Formula  Symmetry  Case  Method  Result  experimental value
NaCl-type ScP  -  -  DFT-PBEsol  orientation-averaged linear thermal expansion coefficient αL(300 K) 9.249 ppm/°C; Grüneisen parameter at 300 K 1.431; heat capacity at constant pressure (300 K) 44.68 J/(mol K); absolute entropy at 298.15 K 46.40 J/(mol K)  -
wurtzite GaP  P63mc  -  DFT-PBEsol  lowest optical phonon frequency at Γ (imaginary shown as negative) 73.16 cm⁻¹; orientation-averaged linear thermal expansion coefficient αL(300 K) 4.824 ppm/°C; α⊥c(300 K) 4.766 ppm/°C; αc at 300 K 4.939 ppm/°C; Grüneisen parameter at 300 K 0.674; heat capacity at constant pressure (300 K) 43.78 J/(mol K)  GaP (F-43m): linear thermal expansion coefficient = 4.65 10⁻⁶/K (300 K), Grüneisen parameter = 0.76 (high-temperature value, thermal expansion), heat capacity = 44.4 J/(mol K) (298 K); GaP (sphalerite, F-43m): linear thermal expansion coefficient = 4.7 10⁻⁶/K; GaP (zincblende, F-43m): linear thermal expansion coefficient = 5.3 10⁻⁶/K (single crystal, 300 K, n-type, 1-8e16 cm-3)
LiCo4Se4  Pmm2  double counting: fixed, kelvin: 600  PBEsol+DMFT at 600 K with a fixed double counting  spectral weight on magnetic ions normalised to the total at the poorer edge of the DMFT energy gap, assigned 0 if there is no gap or a broad band sets it 0.0 %; electronic heat capacity coefficient by DMFT 81.9 mJ/(mol K²)  -
Ni3 S2  R32, No. 155  -  PET-OMAD-S (machine-learned potential)  lowest optical phonon frequency at Γ (imaginary shown as negative) 176.7 cm⁻¹; orientation-averaged linear thermal expansion coefficient αL(300 K) 10.10 ppm/°C; Grüneisen parameter at 300 K 1.506; heat capacity at constant pressure (300 K) 111.60 J/(mol K); absolute entropy at 298.15 K 120.90 J/(mol K)  heat capacity = 117.74 J/(mol K) (298 K), standard entropy = 133.9 J/(mol K) (heazlewoodite, 298.15 K)
Ag1 Ba1 Bi1  P6_3/mmc, No. 194  -  DFT-PBEsol  absolute entropy at 298.15 K 155.25 J/(mol K)  -
V2C  P-3m1  double counting: fixed, kelvin: 600  PBEsol+DMFT at 600 K with a fixed double counting, paramagnetic  DMFT gap in the paramagnetic phase 0.0 eV; mass enhancement m*/m from DFT+DMFT 1.2; DMFT Sommerfeld coefficient Cel/T per formula unit 3.2 mJ/(mol K²); largest long-time local moment (z component, paramagnetic DMFT) 0.1 μB; highest DMFT-calculated instantaneous local moment along the quantization axis 1.77 μB  VC0.5 (alloy, orthorhombic, Pbcn): band gap = 0 eV (a metal, no gap), Sommerfeld coefficient = 2.27 mJ/(mol K²)
zinc-blende ZnTe  -  -  DFT-PBEsol  orientation-averaged linear thermal expansion coefficient αL(300 K) 7.804 ppm/°C; Grüneisen parameter at 300 K 0.847; heat capacity at constant pressure (300 K) 48.30 J/(mol K); absolute entropy at 298.15 K 81.46 J/(mol K)  linear thermal expansion coefficient = 8.2 10⁻⁶/K (300 K), Grüneisen parameter = 0.07 (zincblende, low-temperature limit, from thermal expansion), heat capacity = 11.9 cal/(mol K), standard entropy = 82.12 J/(mol K) (298 K, from fit to measured heat capacities, calorimetry)
Mg4 Ni6 Zr5  Amm2, No. 38  -  PBEsol, quasi-harmonic to first order, at constant pressure  isobaric heat capacity Cp at 300 K (PBEsol) 366 J/(mol K)  -
rock-salt NaBr  Fm-3m  -  DFT-PBEsol  orientation-averaged linear thermal expansion coefficient αL(300 K) 40.46 ppm/°C; Grüneisen parameter at 300 K 1.687; heat capacity at constant pressure (300 K) 51.58 J/(mol K); absolute entropy at 298.15 K 86.34 J/(mol K)  linear thermal expansion coefficient = 42 10⁻⁶/K (300 K), Grüneisen parameter = 1.55 (expansion), heat capacity = 52.3 J/(mol K) (B1, 298 K), standard entropy = 86.82 J/(mol K) (B1, 298 K)
Cd5 Tm2 Zn2  C2/m, No. 12  -  PBEsol, quasi-harmonic to first order, at constant pressure, with the electrons' part, if any  isobaric heat capacity Cp at 300 K (PBEsol) 229.5 J/(mol K)  -
zhangpeishanite (BaFCl)  -  P = 6 GPa  DFT-PBEsol  lowest optical phonon frequency at Γ (imaginary shown as negative) 84.18 cm⁻¹; orientation-averaged linear thermal expansion coefficient αL(300 K) 12.69 ppm/°C; Grüneisen parameter at 300 K 1.548; heat capacity at constant pressure (300 K) 70.77 J/(mol K); absolute entropy at 298.15 K 95.34 J/(mol K)  -
LiBeSb  P4/nmm  -  PET-OMAD-S (machine-learned potential)  absolute entropy at 298.15 K 82.92 J/(mol K)  -
Au1 Ca3 Hg3 Sn2  P-62m, No. 189  -  PET-OMAD, quasi-harmonic to first order, at constant pressure, on a structure that the potential relaxed and DFT didn't  Cp at 300 K (MLIP) 223.2 J/(mol K)  -
stishovite (SiO2)  -  -  DFT-PBEsol  orientation-averaged linear thermal expansion coefficient αL(300 K) 4.182 ppm/°C; Grüneisen parameter at 300 K 1.218; heat capacity at constant pressure (300 K) 42.36 J/(mol K); absolute entropy at 298.15 K 24.756 J/(mol K)  linear thermal expansion coefficient = 8 10⁻⁶/K (stishovite, along a, 291 to 773 K), Grüneisen parameter = 1.57 (stishovite, polycrystal, 298 K, ultrasonic pulse), heat capacity = 42.2 J/(mol K) (stishovite, 298 K, assessed from experimental data), standard entropy = 24 J/(mol K) (polycrystal, 298.15 K, thermal relaxation calorimetry)
CoO2  P42/mnm  double counting: following, kelvin: 600  PBEsol+DMFT at 600 K  spectral weight on magnetic ions normalised to the total at the poorer edge of the DMFT energy gap, assigned 0 if there is no gap or a broad band sets it 0.0 %; electronic heat capacity coefficient by DMFT 18.0 mJ/(mol K²)  -
Ni7 O8  Fm-3m, No. 225  -  a learned potential, harmonic, at constant volume, on a structure that the potential relaxed and DFT didn't  harmonic phonon heat capacity at 298 K calculated with a machine-learned potential 292 J/(mol K)  -